{"formula": "MoNiCu₂O₆", "sg": "R3, no. 146", "xc": "optB88-vdW", "electronic density of states near the Fermi level (within about 0.2 eV) [states/eV per atom]": 0.848, "spin polarization near the Fermi level [%]": 12.34, "largest local spin magnetic moment μ_spin [μ_B]": 1.298}
{"formula": "Cu3Au-type Ni₃Pt", "case": "ε_biax = -1% in the (111) plane", "xc": "PBEsol+SOC", "electronic density of states near the Fermi level (within about 0.2 eV) [states/eV per atom]": 1.667, "largest local spin magnetic moment μ_spin [μ_B]": 0.613, "largest orbital moment magnitude on any atom [μ_B]": 0.088}
{"formula": "In₂IrCa", "sg": "Cmcm, no. 63", "xc": "PBEsol", "electronic density of states near the Fermi level (within about 0.2 eV) [states/eV per atom]": 0.454}
{"formula": "Al₄NiLaGe₂", "sg": "R-3m, no. 166", "case": "ε_biax = -1% in the (0001) plane", "xc": "r²SCAN", "electronic density of states near the Fermi level (within about 0.2 eV) [states/eV per atom]": 0.192, "ΔE vs. the undeformed cell [meV/atom]": 2.436, "mean in-plane normal stress in the tension-positive convention [GPa]": -2.069}
{"formula": "SnPbAl₂Rb₂", "sg": "P4mm, no. 99", "xc": "PBEsol", "remark": "doubtful", "electronic density of states near the Fermi level (within about 0.2 eV) [states/eV per atom]": 0.168}
{"formula": "Mn3Fe2Co2", "sg": "R3m", "xc": "HISS", "remark": "doubtful: the run may have ended in a false, metastable or unconverged electronic or spin state", "electronic density of states near the Fermi level (within about 0.2 eV) [states/eV per atom]": 0.678}
{"formula": "RhKCsF₆", "sg": "P3m1, no. 156", "case": "+3% shear deformation between [0001] and [1-100]", "xc": "PBEsol", "electronic density of states near the Fermi level (within about 0.2 eV) [states/eV per atom]": 0.862, "spin polarization near the Fermi level [%]": -98.75, "largest local spin magnetic moment μ_spin [μ_B]": 0.531, "ΔE vs. the undeformed cell [meV/atom]": 0.382, "tangential stress [GPa]": 0.226}
{"formula": "Y4AgCd", "sg": "P4/mmm", "xc": "HSE12s+SOC", "electronic density of states near the Fermi level (within about 0.2 eV) [states/eV per atom]": 1.312}
{"formula": "fcc Pd", "case": "under uniaxial strain of +0.8% in the [111] direction", "experimental value": "unstrained Pd (Fm-3m): plasma energy = 5.46 eV (Drude fit by eye to infrared optical constants), plasma energy = 6.5 eV (crystalline, Drude fit), plasma energy = 6.5 eV (crystalline, Drude range up to 0.16 eV, damping 0.16 eV, optical)", "xc": "PBEsol", "electronic density of states near the Fermi level (within about 0.2 eV) [states/eV per atom]": 2.202, "average band velocity magnitude at EF [10⁵ m/s]": 2.970, "Drude plasma energy ħω_p averaged over directions [eV]": 7.494, "basal-plane Drude plasma energy ħω_p [eV]": 7.560, "Drude ħω_p (c-axis component) [eV]": 7.361, "bulk resistivity × MFP, directional mean [10⁻¹⁶ Ω m²]": 4.045}
{"formula": "Ni₂Mn₃RuFe₂", "sg": "R3m, no. 160", "xc": "PBEsol", "remark": "doubtful", "electronic density of states near the Fermi level (within about 0.2 eV) [states/eV per atom]": 1.252, "spin polarization near the Fermi level [%]": -8.35, "largest local spin magnetic moment μ_spin [μ_B]": 1.626}
{"formula": "NbCrMo₂N₄", "sg": "P-3m1, no. 164", "xc": "HSE12s", "electronic density of states near the Fermi level (within about 0.2 eV) [states/eV per atom]": 0.137, "Voigt–Reuss–Hill shear modulus [GPa]": 245.8, "VRH-averaged elastic modulus E [GPa]": 597.5, "C11 [GPa]": 665.1, "C12 [GPa]": 212.2, "C13 [GPa]": 147.3}
{"formula": "GaInCo₂Ir₂Hf₂", "sg": "P-4m2, no. 115", "case": "ε_biax = +1% in the (001) plane", "xc": "r²SCAN", "electronic density of states near the Fermi level (within about 0.2 eV) [states/eV per atom]": 0.583, "ΔE vs. the undeformed cell [meV/atom]": 3.182, "mean in-plane normal stress in the tension-positive convention [GPa]": 3.461}
{"formula": "AlInZr₄", "sg": "P-6m2, no. 187", "xc": "HSE06", "electronic density of states near the Fermi level (within about 0.2 eV) [states/eV per atom]": 0.794}
{"formula": "Au₃Co₃Mn₂", "sg": "Pmmm, no. 47", "case": "at the lattice parameters of Mn₂Pd₃Au₃", "xc": "LDA", "electronic density of states near the Fermi level (within about 0.2 eV) [states/eV per atom]": 1.188, "spin polarization near the Fermi level [%]": -62.66, "largest local spin magnetic moment μ_spin [μ_B]": 3.482}
{"formula": "KCaNb2O6", "sg": "Cmmm", "case": "+3% shear strain between [010] and [001]", "xc": "r²SCAN", "electronic density of states near the Fermi level (within about 0.2 eV) [states/eV per atom]": 0.183, "ΔE vs. the undeformed cell [meV/atom]": 2.917, "tangential stress [GPa]": 2.418}
{"formula": "Hf4CN3", "sg": "Cmmm", "xc": "r²SCAN", "electronic density of states near the Fermi level (within about 0.2 eV) [states/eV per atom]": 0.255}